First-principles data

KCuZrTeS2 [Cmcm, #63] was studied in DFT-HSE06, where its theoretical least direct gap equals 0.34 eV, its theoretical band gap with spin-orbit coupling equals 0.30 eV and its theoretical least direct gap with spin-orbit coupling equals 0.30 eV.
Cs2CuScI6 [Fm-3m] was studied in DFT-HSE06, where its theoretical least direct gap equals 2.99 eV, its theoretical band gap with spin-orbit coupling equals 2.58 eV and its theoretical least direct gap with spin-orbit coupling equals 2.91 eV.
Cu2In2SeS3 [C2] was studied in DFT-HSE06, where its theoretical least direct gap equals 1.12 eV. Measurements on CuInS1.5Se0.5 (alloy, I-42d) find a band gap of 1.3 eV (film, spray pyrolysis).
CsNpWO6 [Imma, #74] was studied in r2SCAN+U, where its theoretical least direct gap equals 1.47 eV and its theoretical band gap with spin-orbit coupling equals 1.23 eV.
Within DFT-HSE06, Rb2MnSiS4 [Fddd, #70] is found to have a theoretical least direct gap of 4.05 eV.
Ba2LaBiO6 [P2_1/c, #14] was studied in DFT-HSE06, where its theoretical least direct gap equals 3.76 eV, its theoretical band gap with spin-orbit coupling equals 3.48 eV and its theoretical least direct gap with spin-orbit coupling equals 3.80 eV. As measured, Ba2LaBiO6 (monoclinic double perovskite, C2/m) has an optical gap of 1.77 eV (powder, diffuse reflectance).
MgFe3(PO4)3 [P1, #1] was studied in r2SCAN+U, where its theoretical least direct gap equals 0.94 eV.
Within DFT-HSE06, Am4O4S3 [Amm2, #38] is found to have a theoretical least direct gap of 1.71 eV.
RaMnO2 [P3_121, #152] was studied in DFT-HSE06, where its theoretical least direct gap equals 2.47 eV and its theoretical band gap with spin-orbit coupling equals 2.27 eV.
ilmenite-type ZnGeO3 was studied in DFT-HSE06, where its theoretical least direct gap equals 4.64 eV, its density equals 6.25 g/cm³ and its energy above competing phases equals 37 meV/atom.
Within DFT-HSE06, ZnTe2O5 [Pbcn, #60] is found to have a theoretical least direct gap of 3.34 eV, a theoretical band gap with spin-orbit coupling of 3.30 eV and a theoretical least direct gap with spin-orbit coupling of 3.30 eV.
Within DFT-HSE06, RbKNpF6 [P-31c] is found to have a theoretical least direct gap of 4.19 eV.
Ag3InAl2Se6 [I-4] was studied in DFT-HSE06, where its theoretical least direct gap equals 1.81 eV and its theoretical band gap with spin-orbit coupling equals 1.77 eV.
Within DFT-HSE06, Cs6BaCl8 [Fm-3m, #225] is found to have a theoretical least direct gap of 6.20 eV.
Within DFT-HSE06, Fe3VSe4 [P-4] is found to have a theoretical least direct gap of 1.68 eV.
baddeleyite-type TaON was studied in DFT-HSE06, where its theoretical least direct gap equals 3.38 eV, its theoretical band gap with spin-orbit coupling equals 3.14 eV and its theoretical least direct gap with spin-orbit coupling equals 3.34 eV. Experiment gives TaON (P21/c) a smallest direct gap of 2.67 eV (powder, optical) and a band gap of 2.5 eV.